crystal, symmetry, method, remark, result, experimental value
AlB2P2As, I-4m2, r²SCAN+D4, without LO-TO splitting, highest-frequency Γ mode without LO–TO splitting 710 cm-1, -
alpha-GeTe, -, PET-OMAD-S (machine-learned potential), -, average volume per atom 26 Å3/atom, GeTe (Fm-3m): volume = 27.16 Å³/atom (diffraction)